DFT results

Crystal  Symmetry  System  Method  Remark  Result  expt.
CaTa2O6  Pnma  electrons  r²SCAN with spin–orbit coupling  -  S at carrier concentration 1e+18 cm⁻³ and T = 600 K -699 uV/K; S at carrier concentration 1e+19 cm⁻³ and T = 600 K -501 uV/K; S at carrier concentration 1e+20 cm⁻³ and T = 600 K -306 uV/K; S at carrier concentration 1e+21 cm⁻³ and T = 600 K -136 uV/K  -
palladium chromium oxide (PdCrO4)  Cmmm, No. 65  at T = 600 K  r²SCAN  -  50% thermal conductivity accumulation frequency at 100 nm grain size 156 cm^-1; 90% thermal conductivity accumulation frequency at 100 nm grain size 319 cm^-1  -
rubidium copper mercury fluoride (Rb2CuHgF6)  I4/mmm, No. 139  -  r²SCAN+U  -  nearest-neighbour bond length d(Cu–F) 1.92 Å; nearest-neighbour bond length d(Hg–F) 2.12 Å; nearest-neighbour bond length d(Rb–F) 3.04 Å  -
platinum copper phosphide (Pt6Cu5P)  C2/m, No. 12  -  r²SCAN  -  calculated E_g 0.00 eV  -
Ca3AsN  Pm-3m  -  r²SCAN  -  shear modulus of elasticity 57 GPa; E-modulus 133 GPa  -
CaMgPSbSr  Cmc21, No. 36  -  r²SCAN  -  volume per atom 28.7 Å³ per atom  -
intermetallic CoNiRu  P3m1, No. 156  -  PBEsol  -  volume per atom 11.6 Å³ per atom  -
chromium hafnium telluride (CrHf3Te8)  R-3m, No. 166  -  r²SCAN+rVV10  -  electronic DOS at the Fermi energy 0.23 per eV per atom  -
wurtzite InN  -  -  PBE  -  longitudinal elastic wave velocity 5.38 km s⁻¹; transverse sound velocity 2.83 km s⁻¹; Debye temperature (Θ_D) 373 K  Debye temperature 660 K (wurtzite, calorimetric, calorimetry)
intermetallic ScCu4In  F-43m, No. 216  +2.4% strain applied along the [001] axis  HSE06  -  lowest zone-center optical phonon frequency (negative if imaginary) 98.11 cm^-1  -
Sr3N2  C2/m  -  r²SCAN  -  electron DOS mass m_de 0.27 m_e; effective conduction band density of states (300 K) 3.5e+18 per cm³; energy difference between the first and second conduction bands 0.96 eV; m_h* 1.9 m_e; m_dh* 2.0 m_e; effective density of states for holes at T = 300 K 6.8e+19 per cm³  -
Cl4F2Rb2Sn  C2/m, No. 12  -  r²SCAN+rVV10  -  calculated E_g 3.92 eV  -
cesium uranium plutonium selenide (Cs3UPu2Se6)  C2/m, No. 12  -  r²SCAN+rVV10  -  formation energy relative to the convex hull 0.0 meV/atom; cohesive energy (E_coh) 4.43 eV/atom; mass per unit volume 6.55 g/cm^3  -
yttrium gold aluminum silicide (Y2AuAl6Si4)  R-3m, No. 166  -  r²SCAN  -  shear modulus of elasticity 52.8 GPa; E-modulus 133 GPa; ν 0.26; mass per unit volume 4.22 g/cm^3; bulk modulus 90.3 GPa; universal anisotropy index A^U 0.27  -
intermetallic LaAgIn2  I4/mmm, No. 139  -  r²SCAN  -  E_form -0.48 eV/atom  -
Al2LiN6TaW2  C2221, No. 20  -  DD-RSH-CAM with spin-orbit coupling  -  calculated DD-RSH-CAM E_g(min. direct) − E_g(fundamental) 0.67 eV  -
cadmium chromium fluoride (CdCrF5)  C2/c, No. 15  -  r²SCAN+U  -  volume per atom 13.8 Å³ per atom  -
NdZn2  Imma  (101) surface, ending in 2 Zn over Nd  r²SCAN  -  average surface stress (f_xx + f_yy)/2 (positive in tension) 0.5 N/m  -
C20H10CoN12  P-1  -  r²SCAN+rVV10  -  valence-band separation E_v1 − E_v2 within the VBM spin channel 0.25 eV  -
C  Fd-3m, No. 227  Mg-vacancy complex  HSE06  another spin is within 0.1 eV  total magnetization for charge state q = +1 1 Bohr magnetons; total magnetization for charge state q = -1 3 Bohr magnetons  -
ordered NaSe0.75S0.25  P3m1, No. 156  -  r²SCAN  -  volume per atom 24.4 Å³ per atom  -
Be2CdZnO4  P3m1  -  r²SCAN  doubtful  static dielectric constant κ 12.3  -
CuNi3O4  Cmmm  -  r²SCAN+U  -  first moment of the normalized copper partial phonon density of states 207 cm^-1; first moment of the normalized nickel partial phonon density of states 226 cm^-1; first moment of the normalized oxygen partial phonon density of states 406 cm^-1  -
Fe0.6Co0.24P0.16 glass  -  -  r²SCAN  a learned potential made the glass  harmonic vibrational heat capacity per unit mass at 100 K 0.245 J g⁻¹ K⁻¹; harmonic vibrational heat capacity per unit mass at 150 K 0.336 J g⁻¹ K⁻¹; harmonic vibrational heat capacity per unit mass at 200 K 0.385 J g⁻¹ K⁻¹; harmonic vibrational heat capacity per unit mass at 250 K 0.413 J g⁻¹ K⁻¹; harmonic vibrational heat capacity per unit mass at 300 K 0.430 J g⁻¹ K⁻¹; harmonic vibrational heat capacity per unit mass at 400 K 0.448 J g⁻¹ K⁻¹  -
Ti2Al3  Fdd2  -  HSE06  -  average DOS within approximately ±0.2 eV of the Fermi level 0.381 states/eV per atom  -
intermetallic TaNi  Pmma, No. 51  -  RPA@r²SCAN  -  E_form -0.13 eV/atom  -
HfZr2NbN4  P2/m  Cl substituting for N (next to 2 Hf, 1 Nb and 3 Zr), 1 in 16  PBEsol  doubtful: two programs disagree under PBEsol  substitutional energy 4.34 eV  -
manganese boride (Mn3B4)  Immm, No. 71  -  r²SCAN+D4  -  volume per atom 8.0 Å³ per atom  volume 8.24 Å³/atom (diffraction)
La2Zr2O7  C2/m  at 600 K  r²SCAN  -  a-axis lattice thermal conductivity of a single 100 nm grain 2.5 W m⁻¹ K⁻¹; lattice thermal conductivity along the b axis within a single 100 nm grain 1.9 W m⁻¹ K⁻¹; lattice thermal conductivity along the c axis within a single 100 nm grain 2.1 W m⁻¹ K⁻¹  -
iron cobalt silicide (FeCoSi)  P3m1, No. 156  (11-20) in-plane biaxial strain of +2%, no out-of-plane cell relaxation  PBEsol  -  calculated E_g 0.00 eV  -
barium strontium germanide (BaSr2Ge)  Cmcm, No. 63  -  r²SCAN  -  cohesive energy (E_coh) 2.79 eV/atom; mass per unit volume 3.73 g/cm^3  -
FMgSbSr  P4/nmm, No. 129  F antisite on the Sb site  HSE06  -  (+2/+1) thermodynamic transition level above the valence band edge 0.78 eV; (+2/+1) thermodynamic transition level below the conduction band edge 0.91 eV; (+1/0) thermodynamic transition level above the valence band edge 0.91 eV; donor ionization energy (+1/0) 0.77 eV  -